According to HSE06 with spin–orbit coupling, holes in Y2AgP2O (space group C2/m) has an absolute Seebeck coefficient S(T = 900 K) at doping level N = 1e+18 cm⁻³ of 9 μV/K, an absolute Seebeck coefficient S(T = 900 K) at doping level N = 1e+19 cm⁻³ of 127 μV/K, an absolute Seebeck coefficient S(T = 900 K) at doping level N = 1e+20 cm⁻³ of 234 μV/K and an absolute Seebeck coefficient S(T = 900 K) at doping level N = 1e+21 cm⁻³ of 87 μV/K. According to r²SCAN+rVV10, Mg$_4$B$_3$H$_4$O$_6$F (space group P2$_1$/c) has a formation enthalpy of -2.1 eV atom⁻¹. According to DFT (r2SCAN), In$_5$AuRh$_4$ (space group P4/mmm) has an absorptive part of the interband relative permittivity at 0.5 eV of 45, an absorptive part of the interband relative permittivity at 0.75 eV of 35, an absorptive part of the interband relative permittivity at 1 eV of 29, an absorptive part of the interband relative permittivity at 1.25 eV of 22, an absorptive part of the interband relative permittivity at 1.5 eV of 17 and an absorptive part of the interband relative permittivity at 2 eV of 15. According to DFT (r2SCAN), the (101) surface of PbTi3O7 (space group P21/m) (ending in O over Ti) has a surface relaxation Δz of the outer O atoms (relative to the slab center, outward positive) of 0.11 Å. According to r²SCAN+rVV10, ScAuTe$_2$ (space group P$\bar{4}$2$_1$m) (remark: without LO-TO splitting) has a highest optical phonon frequency at Γ of 217 cm^-1. At the r²SCAN with spin–orbit coupling level, LiCa2InCl6 (space group R3) shows a VB spin splitting of 3 meV, a magnitude of the conduction-band spin splitting of 5 meV and a spin-splitting coefficient α$_{CB}$ of 0.09 eV Å. At the r²SCAN with HSE06 band edges level, V on Cu's site in Cu2GeSe3 (space group Cc) (site 4a at 0.01 0.25 0.5, in the growth that favours it most) shows a formation energy at the VBM for charge state +1 of 1.36 eV. At the DFT (r2SCAN) level, dihafnium silicide (space group P6$_3$/mmc) shows a bulk modulus B of 139 GPa. At the r²SCAN+rVV10 level, Mg$_2$Ca$_3$Sb$_4$ (space group C2/m) shows a bulk modulus B of 39 GPa. At the r²SCAN+U level, TiPaMnO$_6$ (space group C2/c) shows a Mn 3d orbital occupancy per atom of 4.9, an occupied Mn 3d band center relative to the valence band maximum of -3.55 eV, a Pa 6d orbital occupancy per atom of 1.5, an occupied Pa 6d band center relative to the valence band maximum of -3.61 eV, a Pa 5f orbital occupancy per atom of 1.5 and an occupied Pa 5f band center relative to the valence band maximum of -1.97 eV. According to DFT (r2SCAN), C on Si's site next to Cl on C's site in 4H-SiC (space group P63mc) (remark: C_Si–Cl_C can rearrange into a lower defect) has a pair binding energy (C$_{\mathrm{Si}}^{0}$ + Cl$_{\mathrm{C}}^{3+}$ → (C$_{\mathrm{Si}}$–Cl$_{\mathrm{C}}$)$^{3+}$, positive if bound) of 1.65 eV, a pair binding energy (C$_{\mathrm{Si}}^{0}$ + Cl$_{\mathrm{C}}^{2+}$ → (C$_{\mathrm{Si}}$–Cl$_{\mathrm{C}}$)$^{2+}$, positive if bound) of 2.44 eV, a pair binding energy (C$_{\mathrm{Si}}^{0}$ + Cl$_{\mathrm{C}}^{+}$ → (C$_{\mathrm{Si}}$–Cl$_{\mathrm{C}}$)$^{+}$, positive if bound) of 2.62 eV and a pair binding energy (C$_{\mathrm{Si}}^{0}$ + Cl$_{\mathrm{C}}^{0}$ → (C$_{\mathrm{Si}}$–Cl$_{\mathrm{C}}$)$^{0}$, positive if bound) of 2.50 eV. According to DFT (r2SCAN), Cr$_5$ZrP$_3$ (space group P2$_1$/m) has a slope of ln(magnetic moment) vs. ln(volume) of 2.72 and a bulk modulus (K) of 136 GPa. At the DFT (r2SCAN) level, V4GeC2Sb (space group P-6m2) shows an absorptive part of the interband relative permittivity at 0.5 eV of 68, an absorptive part of the interband relative permittivity at 0.75 eV of 56, an absorptive part of the interband relative permittivity at 1 eV of 56, an absorptive part of the interband relative permittivity at 1.25 eV of 41, an absorptive part of the interband relative permittivity at 1.5 eV of 26 and an absorptive part of the interband relative permittivity at 2 eV of 17. At the vdW-DF-cx level, bismuth selenide chloride (space group P6$_3$mc) (remark: without LO-TO splitting) shows a highest optical phonon frequency at Γ of 217 cm^-1. At the DFT (r2SCAN) level, Co$_3$Sc$_2$Ge$_5$ (space group C2/c) shows a density of states at the Fermi level of 0.35 per eV per atom. At the DFT (r2SCAN) level, AgRhS$_2$O$_8$ (space group C2/m) shows an avg. Bader charge (Ag) of 0.83 e, an avg. Bader charge (Rh) of 1.56 e, an avg. Bader charge (S) of 4.04 e and an avg. Bader charge (O) of -1.31 e. At the DFT (r2SCAN) level, zinc metagermanate ilmenite (calculated at 300 K) shows a median mean free path (MFP) of heat-conducting phonons of 44 nm, a median v$_g$ (heat carriers) of 3.7 km s⁻¹ and a median phonon lifetime (heat-carrying modes) of 10 ps. According to DFT (r2SCAN), CoSbTe (space group Pmn2$_1$) has a density of states at the Fermi level of 0.22 per eV per atom. At the DFT-PBEsol level, Mn$_4$Ti$_6$ZrHf (space group I4/mmm) shows a computed band-gap energy of 0.0 eV. At the r²SCAN+rVV10 level, AuAc$_4$S$_7$ (space group C2/m) shows an avg. Bader charge (Au) of 0.20 e, an avg. Bader charge (Ac) of 2.09 e and an avg. Bader charge (S) of -1.22 e. At the r²SCAN+U level, V$_2$Ti$_2$O$_7$ (space group P1) shows a specific heat at constant volume at 298 K of 0.655 J g⁻¹ K⁻¹. At the DFT (r2SCAN) level, Rh$_{12}$U$_2$Si$_7$ (space group P$\bar{3}$) (remark: the magnetic order is undecided) shows a maximum local magnetic moment of 2.04 Bohr magnetons, a magnetization of 0.16 T, an absolute spin polarisation at the Fermi level of 30 % and a magnetic energy difference ΔE = E$_{other}$ − E$_{FM}$ (lowest-energy other order) of 0.0 meV per magnetic atom. According to DFT (r2SCAN), Ti$_8$N$_5$ (space group P$\bar{4}$m2) has an avg. Bader charge (Ti) of 1.22 e and an avg. Bader charge (N) of -1.95 e. According to r²SCAN+rVV10, Zn$_2$K$_2$SbAs (space group P$\bar{6}$m2) has an electric field gradient V$_{zz}$ at K of -0.89 ×10²¹ V/m², an asymmetry parameter of the electric field gradient at K of 0.00, a magnitude of C$_Q$(K) of 1.30 MHz, a highest-frequency K NQR line of 0.651 MHz, an electric field gradient V$_{zz}$ at Sb of -4.07 ×10²¹ V/m² and an asymmetry parameter of the electric field gradient at Sb of 0.00. According to DFT (r2SCAN), AlTi$_2$ScN (space group P4/mmm) has a Re ε$_r$ at 633 nm wavelength of 9.0 and an optical dielectric constant (imaginary part, 633 nm) of 20. At the r²SCAN with spin–orbit coupling level, In$_5$AgTe$_8$ (space group P$\bar{4}$2m) (remark: The undoped crystal's own electrons and holes change the coefficient by 10 μV/K or more up to 10¹⁸ per cm³ at 600 K and up to 10¹⁹ at 900 K, and the second set's often at heavier doping and lower temperature too. Those values, of which some even have their sign reversed, hang on the gap, and on giving electrons and holes the same relaxation time. r2SCAN usually makes a gap too narrow. HSE06 gives these bands a gap of 0.90 eV) shows an undoped a-axis Seebeck coefficient at 300 K of -537 μV/K, an undoped a-axis Seebeck coefficient at 600 K of -332 μV/K, an undoped a-axis Seebeck coefficient at 900 K of -235 μV/K, a Seebeck tensor component S$_{cc}$ at 300 K without doping of -709 μV/K, a Seebeck tensor component S$_{cc}$ at 600 K without doping of -486 μV/K and a Seebeck tensor component S$_{cc}$ at 900 K without doping of -397 μV/K. According to CHGNet 0.3.0 (machine-learned potential), SnHf$_3$ (space group P6$_3$/mmc) (remark: without LO-TO splitting) has a highest optical phonon frequency at Γ of 110 cm^-1. According to DFT (r2SCAN), Pt$_7$Ca$_3$Si$_4$ (space group C2/m) has a R(450 nm) of 49 %, a R(550 nm) of 47 %, a R(633 nm) of 52 % and a R(650 nm) of 53 %. According to sX-LDA, elemental ruthenium ((0001) biaxial strain, ε = +0.8%) has a computed band-gap energy of 0.0 eV. Experiment gives unstrained Ru (P63/mmc) a band gap of 0 eV (a metal, no gap). At the DFT (r2SCAN) level, a (111)-oriented Bi$_2$Ti surface (space group Fddd) (Bi termination above 2 Bi) shows a surface energy σ of 0.6 J m⁻². At the DFT (r2SCAN) level, In$_3$IrSr$_2$ (space group P6$_3$/mmc) shows a density of states at the Fermi level of 0.45 per eV per atom. According to DFT (r2SCAN), Ga$_3$Ta$_5$ (space group I4/mcm) has a Ta 5d orbital occupancy per atom of 4.0, a centroid of the occupied Ta 5d PDOS (E$_F$ = 0) of -2.14 eV, a Ga 4s orbital occupancy per atom of 1.0, a centroid of the occupied Ga 4s PDOS (E$_F$ = 0) of -7.34 eV, a Ga 4p orbital occupancy per atom of 2.4 and a centroid of the occupied Ga 4p PDOS (E$_F$ = 0) of -3.16 eV.